{"formula": "Mn2Se4Y", "sg": "Cmcm, #63", "xc": "r2SCAN", "Y 4d PDOS at E_F (states/eV/Y atom)": 0.10, "Mn 3d PDOS at E_F (states/eV/Mn atom)": 0.24, "Se 4p PDOS at E_F (states/eV/Se atom)": 0.34}
{"formula": "GePb3Si4", "sg": "Pm, #6", "xc": "PBEsol", "formation energy from the elements [eV atom⁻¹]": 0.32}
{"formula": "Br6K4Mn", "sg": "R-3c, #167", "xc": "r2SCAN", "largest site-resolved magnetic moment [μ_B]": 4.53, "saturation magnetisation μ_0M_s [T]": 0.00, "magnetic energy difference ΔE = E_other − E_FM (lowest-energy other order) [meV per magnetic atom]": -1}
{"formula": "Fm-3m Au(111) on Fm-3m ScB12(111)", "xc": "r2SCAN+rVV10", "work of separation per unit area [J/m^2]": 2.82, "minimum interfacial distance [angstrom]": 2.17, "work function difference (Au minus ScB12) [eV]": 0.05}
{"formula": "AgCuSiTe4Zn", "sg": "I-4, #82", "case": "V_{Zn} defect", "xc": "r2SCAN+rVV10 with HSE06 band edges", "remark": "further charges may be stable", "trap level E_t − E_v (-1/-2) [eV]": 0.15, "trap depth E_c − E_t (-1/-2) [eV]": 0.83}
{"formula": "Cu2SmSn2(102)", "sg": "P4/nmm, #129", "case": "terminated by Cu over Sm", "xc": "r2SCAN", "displacement of surface copper atoms away from the middle of the slab [angstrom]": -0.68}
{"formula": "Nb5V2N8", "sg": "Cmcm", "xc": "r2SCAN", "incompressibility [GPa]": 277}
{"formula": "LiS3Zr2", "sg": "P321, #150", "xc": "r2SCAN", "net magnetization [μB/atom]": 0.00}
{"formula": "IrSnTa", "sg": "F-43m, #216", "experimental value": "smallest direct gap = 2.4 eV (powder, diffuse reflectance), optical gap = 2.4 eV (diffuse reflectance)", "xc": "HSE06", "calculated minimum direct band gap [eV]": 2.34, "calculated energy gap including spin-orbit interaction [eV]": 1.54, "density [g/cc]": 13.86, "formation energy ΔE_cp relative to the most competing phases [meV/atom]": -194}
{"formula": "CaCu4In", "sg": "F-43m", "xc": "r2SCAN", "incompressibility [GPa]": 98}
{"formula": "Ga6RhSr2", "sg": "P-3m1, #164", "xc": "r2SCAN", "worst-axis ρ_0λ [×10⁻¹⁶ Ω m²]": 19.4}
{"formula": "La2TaS6", "sg": "P21/c", "xc": "r2SCAN", "N(E_F) including spin-orbit coupling [per eV per atom]": 0.47, "binding energy per atom relative to free atoms (SOC included) [eV atom⁻¹]": 5.40}
{"formula": "MnRuZr2", "sg": "Fm-3m, #225", "xc": "r2SCAN", "unscreened plasma frequency [eV]": 5.56, "root mean square (RMS) electron velocity on the Fermi surface [×10⁵ m/s]": 4.81, "product of resistivity and mean free path [×10⁻¹⁶ Ω m²]": 8.16, "spin polarization P of the electric current [%]": 0.0}
{"formula": "NTaW", "sg": "P4/nmm, #129", "case": "Nb_{Ta} defect, 1 of 8 replaced", "xc": "WC", "density of states N(E) averaged over approximately E_F ± 0.4 eV [states/eV per atom]": 0.268}
{"formula": "alpha-Al2O3", "sg": "R-3c", "case": "Cl on O's site next to Cl on O's site", "xc": "HSE06", "binding energy (Fermi energy at the valence band edge, energy released on pairing) [eV]": 0.10, "binding energy (Fermi energy at mid-gap, energy released on pairing) [eV]": 0.10, "binding energy (neutral defects, energy released on pairing) [eV]": 2.17}
{"formula": "BaS2SeZr", "sg": "P4/mmm, #123", "xc": "r2SCAN+rVV10", "E(VB) − E(VB−1) [eV]": 0.01}
{"formula": "CrSiTa", "sg": "P-62m, #189", "xc": "r2SCAN", "calculated band gap E_g [eV]": 0.00}
{"formula": "amorphous 77.3TiO2-14.7Ta2O5-8La2O3 (mol%)", "xc": "r2SCAN+rVV10", "remark": "a learned potential made the glass; this method failed its lab check; its conductivities tend to be low", "harmonic (Allen-Feldman) thermal conductivity at 600 K [W m-1 K-1]": 1.09}
{"formula": "Cr2S4V", "sg": "C2/m, #12", "case": "at a temperature of 600 K", "xc": "r2SCAN", "third- to second-order force ratio F_3/F_2 in percent at classical thermal displacements": 23, "percent of heat-carrying phonon scattering due to four-phonon processes": 9, "percentage contribution of tunneling to thermal conductivity": 3}
{"formula": "AlS3Y", "sg": "Pnma, #62", "case": "at a temperature of 600 K", "xc": "r2SCAN", "a-axis phonon thermal conductivity κ_ph [W m-1 K-1]": 1.5, "b-direction phonon thermal conductivity k_ph [W m-1 K-1]": 1.5, "lattice thermal conductivity along the c axis [W m-1 K-1]": 1.3}
{"formula": "BaLa2O7Sc2", "sg": "P42/mnm, #136", "case": "F_{O} defect, Wyckoff position 8j (0.3, 0.3, 0.29)", "xc": "r2SCAN with HSE06 band edges", "remark": "further charges may be stable", "trap level E_t − E_v (+1/-1) [eV]": 4.75, "trap depth E_c − E_t (+1/-1) [eV]": 0.58}
{"formula": "Au(100) (Fm-3m)/ZnGa2O4(100) (Fd-3m) interface", "xc": "r2SCAN+rVV10", "minimum interfacial distance [angstrom]": 2.23}
{"formula": "Ba4Pd4Si3", "sg": "C2/c", "xc": "r2SCAN", "average Bader charge of Ba [e]": 1.21, "average Bader charge of Pd [e]": -1.07, "average Bader charge of Si [e]": -0.19}
{"formula": "amorphous Si0.8B0.2O0.706N0.796", "xc": "r2SCAN+rVV10", "remark": "a learned potential made the glass; the cells have voids", "average Born dynamical charge of boron [e]": 2.07, "average Born dynamical charge of nitrogen [e]": -2.14, "average Born dynamical charge of oxygen [e]": -1.84, "average Born dynamical charge of silicon [e]": 3.22}